Simulation summary

DFT-LDA run on RbRuF6 in R-3m finished: magnetization M = 0.4 μB/atom
r2SCAN+rVV10 run on BaGaBi in P63mc finished: mean energy of the filled bismuth 6s states measured from the Fermi level = -11.40 eV, Bi 6p orbital occupancy per atom = 3.8, mean energy of the filled bismuth 6p states measured from the Fermi level = -2.94 eV
HSE06 + SOC run on AgGa2AsSe2 in I-4m2, holes in the valence band finished: thermoelectric power at 900 K and a carrier density of 1e+18 cm⁻³ = 576 uV/K, thermoelectric power at 900 K and a carrier density of 1e+19 cm⁻³ = 482 uV/K, thermoelectric power at 900 K and a carrier density of 1e+20 cm⁻³ = 293 uV/K, thermoelectric power at 900 K and a carrier density of 1e+21 cm⁻³ = 137 uV/K
GGA-PBEsol run on HgZn2SeTe2 in P1, neutral native Hg interstitial (Hg_{i}), 24-atom supercell, elemental reference states finished: defect formation energy = 1.7 eV
r²SCAN run on Li2NpHfO6 in P21/c finished: volume per atom = 12 Å³/atom
r²SCAN run on FeCoRhGa in F-43m finished: CIELAB lightness = 82, a* (CIELAB colour) = -1, color parameter b* = 6, CIELAB chroma = 6
r²SCAN run on HfNb3O6 in R-3 finished: ion-clamped dielectric constant = 6.16, ionic dielectric constant ε_ion = 6.90, refractive index = 2.48, Δn = 0.060, reflectance in the transparent region below the gap = 0.181, high-frequency polarizability α_∞ = 21.1 Å³ per formula unit
HSE run on m-zirconia, Ga–Mg defect pair (GaZr–MgZr) (remark: the host may rearrange around Ga_Zr–Mg_Zr(0); the host may rearrange around Ga_Zr(+2); the host may rearrange around Mg_Zr(+2)) finished: E_bind (Fermi level at the host's own trapped hole's level, energy cost of separating the pair) = 0.11 eV
BEEF-vdW run on Sr6ZnIn in Cmmm finished: formation energy = -0.2 eV atom⁻¹
r²SCAN run on Sr3Pd4Al4 in Immm finished: resistivity–mean free path product along the worst axis = 31.6 ×10⁻¹⁶ Ω m²
r²SCAN run on Li2YbGeOS3 in Cm finished: EFG tensor eigenvalue V_zz for Li = -0.175 ×10²¹ V/m², Li quadrupolar asymmetry parameter η_Q = 0.95, magnitude of the Li quadrupole coupling constant = 0.169 MHz, max. NQR freq. (Li) = 0.097 MHz, EFG tensor eigenvalue V_zz for Ge = -3.17 ×10²¹ V/m², Ge quadrupolar asymmetry parameter η_Q = 0.92
GGA-PBEsol run on niobium gallium carbide MAX phase, uniaxial strain ∥ [0001]: -0.5% finished: density of states within about 0.2 eV of the Fermi energy = 0.428 states/eV per atom, energy difference ΔE with respect to the unstrained lattice = 0.209 meV/atom, axial stress under uniaxial loading (tensile positive) = -1.035 GPa
r²SCAN run on Fe2Rh3Cu in P4/mmm finished: μ_Fe = 3.41 Bohr magnetons, μ_Cu = 0.08 Bohr magnetons
r²SCAN run on strontium oxide (SrO) in P63/mmc finished: conduction-band effective mass = 0.75 m_e [experimental value: SrO (Fm-3m): electron mass = 0.77 m_e (polaron, Hall mobility)]
GGA-PBEsol run on europium dicarbide (EuC2) in I4/mmm, under biaxial strain of +3% in the (001) plane, other dimensions fixed finished: average distance from each atom to its closest neighbor = 1.707 Å, min. Eu–1NN distance = 2.568 Å, longest Eu bond length in the first coordination shell = 2.847 Å
r²SCAN run on Ag4Ba2SrCaBi4 in C2/m finished: avg. NN distance at the Ag site (7 neighbors) = 3.225 Å
DFT-LDA run on PuAs in Fm-3m finished: compression modulus = 90 GPa [experimental value: bulk modulus = 69 GPa]
r2SCAN+rVV10 run on Rb2CaPaS4 in P2/m finished: nearest-neighbour Pa–S distance = 2.71 Å, nearest-neighbour Ca–S distance = 2.86 Å, nearest-neighbour Rb–S distance = 3.26 Å
r²SCAN run on Bi4O7 in P-1 finished: mean Bi Bader volume = 17.6 Å3, mean O Bader volume = 14.5 Å3
r²SCAN run on Ni3Cu2Al2 in C2/m finished: mean Ni Bader volume = 13.7 Å3, mean Cu Bader volume = 13.8 Å3, mean Al Bader volume = 6.2 Å3
r²SCAN run on LaTiNbO6 in P3 finished: computed band-gap energy = 4.0 eV
r2SCAN+U run on MnScThO5 in Pc finished: mass density = 6.92 g/cm³, energy above the lowest-energy combination of other phases = 71 meV/atom
AMSET without the carriers' screening of phonons (r2SCAN's bands fitted to HSE06's, with spin-orbit coupling) run on SiS in Cmc21 finished: μ_p at 600 K from AMSET = 26 cm²/Vs, maximum p-type power factor at 600 K from AMSET = 9.0 μW/(cm K²), Seebeck coefficient calculated with AMSET at 600 K and a hole concentration of 10¹⁹ cm⁻³ = 359 uV/K, ZT_max (p-type, T = 600 K, κ_ph assumed) = 0.42, AMSET hole mobility along the second-best axis at 600 K = 12 cm²/Vs, intrinsic hole–polar-phonon scattering rate at 600 K = 129.5 per ps
r²SCAN run on La3YCu2O8 in P4mm finished: energy above the ground-state hull = 17 meV/atom, cohesive energy = 6.20 eV atom⁻¹, mass density = 6.53 g/cm³